Simulation summary

CaGa2P2 [P63/mmc], C on P's site, in the growth that favours it most
functional: r²SCAN with HSE06 band edges
formation energy with Fermi level in mid gap: 0.94 eV

CrLiS4Sn [Imma, orthorhombic], temperature: 600 K
functional: DFT-r2SCAN
cubic forces at classical thermal displacements percent of harmonic: 25
four phonon percent of heat carrying phonons scattering: 9
tunnelling percent of conductivity: 6

cubic cesium hexaiodozirconate
functional: r²SCAN+rVV10
computed band gap: 2.01 eV

In2RhYb [Cmcm, orthorhombic]
functional: DFT-r2SCAN
nearest neighbours (Rh–In): 2.76 Å
nearest neighbours (Yb–Rh): 2.91 Å

Fe2InPt8 [C2/m, monoclinic]
functional: DFT-r2SCAN
computed band gap: 0.00 eV

HfSb2Sc [R-3m, rhombohedral]
functional: DFT-r2SCAN
reflectance (450 nm): 41 %
reflectance (550 nm): 41 %
reflectance (633 nm): 41 %
reflectance (650 nm): 41 %

P212121 BaSiO3(001) on Fm-3m SrSe(100)
functional: r²SCAN+rVV10
work of separation: 0.800 J/m²
shortest distance across: 2.49 Å
interface dipole: -1.54 eV

K2BaSrI6 [R3], -1% biaxial strain in the (0001) plane
functional: DFT-HSE06
computed band gap: 5.15 eV

SSb2Sc3 [P-3m1, trigonal]
functional: DFT-r2SCAN
unscreened plasma energy of free electrons: 3.23 eV
least unscreened plasma energy over polarisations: 2.18 eV
lowest plasmon: 16.89 eV
sunlight absorbed by an opaque piece: 56 %
daylight through a 10 nm film: 34 %
width of hyperbolic range: 0.13 eV

BaZnTe2O7 [Ama2], electrons
functional: r²SCAN+SOC
Seebeck coefficient at 300 K (doping 1e+18 per cm³): -611 μV/K
Seebeck coefficient at 300 K (doping 1e+19 per cm³): -413 μV/K
Seebeck coefficient at 300 K (doping 1e+20 per cm³): -214 μV/K
Seebeck coefficient at 300 K (doping 1e+21 per cm³): -37 μV/K

CCl3Th2 [C2/m, monoclinic]
functional: r²SCAN+rVV10
bulk modulus: 37 GPa

Au(111) bonded to K-terminated KMgF3(001) (cubic perovskite type)
functional: r²SCAN+rVV10
spacing: 3.11 Å

EuRaTe2 [R-3m, rhombohedral]
functional: r²SCAN+rVV10
site moments (Eu): 6.91 μB
site moments (Te): -0.04 μB

Sc2Rh5AuB2 [P4/mbm]
functional: DFT-r2SCAN
electrons per atom (filled shells, Sc 3d): 1.7
band centre from the Fermi level (filled shells, Sc 3d): -2.75 eV
electrons per atom (filled shells, Rh 4d): 8.3
band centre from the Fermi level (filled shells, Rh 4d): -2.91 eV
electrons per atom (filled shells, Au 5d): 9.6
band centre from the Fermi level (filled shells, Au 5d): -4.51 eV

Y4SbSe3 [Cmmm]
functional: r²SCAN+rVV10
formation energy: -1.88 eV per atom

Pm-3m KMgF3(100) on P-4m2 Ga2AsP(001) [zincblende (100)]
functional: r²SCAN+rVV10 with HSE06 band edges
valence offset (film less substrate): -4.87 eV
conduction offset (film less substrate): 3.17 eV

strontium nickelate [P63mc, hexagonal], electron transport
functional: HSE06+SOC
highest power factor over relaxation time (300 K): 26 ×10¹⁰ W/(m K² s)
highest power factor over relaxation time (600 K): 43 ×10¹⁰ W/(m K² s)
highest power factor over relaxation time (900 K): 46 ×10¹⁰ W/(m K² s)

Mn2Na3Te6Zr [C2/m, monoclinic]
functional: r²SCAN+rVV10
site moments (Mn): 4.33 μB
site moments (Zr): 0.11 μB

As3Cl2GeLa6 [C2/m, monoclinic]
functional: r²SCAN+rVV10
interband ε2 (3 eV): 8.0
interband ε2 (5 eV): 6.4

Co4Fe3 [Cm, monoclinic]
functional: DFT-r2SCAN
volume: 11.3 Å³ per atom

Cd2NaO6Os [P21/c, monoclinic]
functional: DFT-r2SCAN
energy above hull: 39 meV/atom
cohesive energy: 4.11 eV/atom
density: 7.13 g/cm³
formation energy with spin-orbit coupling: -1.275 eV/atom

ZnO [I4cm]
functional: GLLB-SC
computed smallest direct gap: 2.668 eV
observed: ZnO (P63mc): band gap 3.37 eV (powder, 10 K, photoluminescence)

Ga13In3 [Pmm2, orthorhombic]
functional: DFT-r2SCAN
states at the Fermi level per eV per atom of its element (In 5s): 0.11
states at the Fermi level per eV per atom of its element (In 5p): 0.23
states at the Fermi level per eV per atom of its element (Ga 4s): 0.091
states at the Fermi level per eV per atom of its element (Ga 4p): 0.28

Cl24Rh7Se36Ta [P1, triclinic]
functional: DFT-HSE06
computed band gap: 1.01 eV